With Boltzmann equation in r2SCAN+U, we obtain for NiCrO4·H2O (C2/c, monoclinic) a wave-like tunneling fraction of the lattice thermal conductivity at 300 K from the Boltzmann transport equation with r2SCAN+U of 11.12 % and a mean relative phonon linewidth at 300 K (r2SCAN+U) of 2.8 %.

Calculations on argutite (GeO2) with Boltzmann equation in r2SCAN+U yield a wave-like tunneling fraction of the lattice thermal conductivity at 300 K from the Boltzmann transport equation with r2SCAN+U of 0.56 %, a lattice thermal conductivity anisotropy κ_max/κ_min at 300 K (r2SCAN+U, BTE) of 1.59, a lattice thermal conductivity along the least conductive direction at 300 K (BTE, r2SCAN+U) of 39.03 W/m·K, a r2SCAN+U BTE mode-averaged phonon linewidth normalized by frequency at 300 K of 0.86 % and a mean phonon thermal conductivity κph at 300 K calculated using r2SCAN with a Hubbard U correction of 46.8 W/m·K. Measurements on GeO2 (P42/mnm) find a thermal conductivity of 52.9 W/(m K) (film, 1100 nm, along c, 300 K, time-domain thermoreflectance).

Calculations on Bi2MnO6Pd (C2/c, monoclinic) with Boltzmann equation in r2SCAN+U yield a wave-like tunneling fraction of the lattice thermal conductivity at 300 K from the Boltzmann transport equation with r2SCAN+U of 16.46 % and a r2SCAN+U BTE mode-averaged phonon linewidth normalized by frequency at 300 K of 3.78 %.